crystal, space group, system, theory, remark, result, experiment
Hf₄LiCu, Cmmm, -, PBEsol, without LO-TO splitting, highest zone-center phonon frequency 438 cm-1, -
Ti2In, P63/mmc, -, r²SCAN, without LO-TO splitting, highest zone-center phonon frequency 275 cm-1, -
La2MgPdO6, P21/c, -, r²SCAN, -, "electrons per atom (filled shells, O 2p) 4.9; band centre from the valence band top (filled shells, O 2p) -2.27 eV", -
K2BaSn2S4, C2/m, -, r²SCAN+rVV10 shifted to the HSE06 gap, -, computed onset above band gap 0.14 eV; onset of direct absorption at 10 per μm 2.12 eV; direct absorption at 589 nm 8.5 per μm; efficiency of an ideal solar cell 0.5 μm thick by direct absorption 28.0 %, -
IrSbTe, P2₁3, "temperature: 900, bands: hse06, carriers: holes, doping: 19", perturbation theory (r²SCAN), -, "electronic permittivity, as AMSET was given it 17.8", -
hP12-WB2, P63/mmc, -, BLYP, -, lattice constant a 3.038 Å; lattice constant c 14.277 Å, "a = 2.981 Å (powder, 300 K, X-ray diffraction)"
YPd₁₂Sn₃, P4/mmm, -, r²SCAN, -, mean Bader charge (Y) 1.73 e; mean Bader charge (Pd) -0.36 e; mean Bader charge (Sn) 0.87 e, -
MnFe₆Al₃, P2₁/m, -, r²SCAN, -, bulk modulus 131 GPa, -